Measurements on RuAl2 (Fddd) find a Debye temperature of 520 K (orthorhombic TiSi2 type, ceramic, from elastic constants, ultrasonic pulse echo). Within r²SCAN, RuAl2 (Fddd) is found to have an average phonon frequency of 275 cm-1, an equivalent Debye temperature for the first phonon frequency moment of 528 K, a largest gap in the phonon spectrum of 0 cm-1, a vibrational zero-point energy of 51.2 meV atom⁻¹ and a c$_V$(298 K) of 0.413 kJ/(kg K).
Within r²SCAN, NiSrC$_2$ (Amm2) is found to have an average phonon frequency of 389 cm-1, an equivalent Debye temperature for the first phonon frequency moment of 747 K, a largest gap in the phonon spectrum of 923 cm-1, a vibrational zero-point energy of 72.4 meV atom⁻¹ and a c$_V$(298 K) of 0.448 kJ/(kg K).
tetragonal AgInGeS4 (I-4) was studied in r2SCAN+rVV10, where its average Ag vibrational frequency ω$_{av}$ equals 72 cm-1, its average In vibrational frequency ω$_{av}$ equals 123 cm-1, its average Ge vibrational frequency ω$_{av}$ equals 207 cm-1 and its average S vibrational frequency ω$_{av}$ equals 253 cm-1.
Within r²SCAN, Ca6PtO8 (Fm-3m) is found to have an average Ca vibrational frequency ω$_{av}$ of 238 cm-1, an average Pt vibrational frequency ω$_{av}$ of 174 cm-1 and an average O vibrational frequency ω$_{av}$ of 394 cm-1.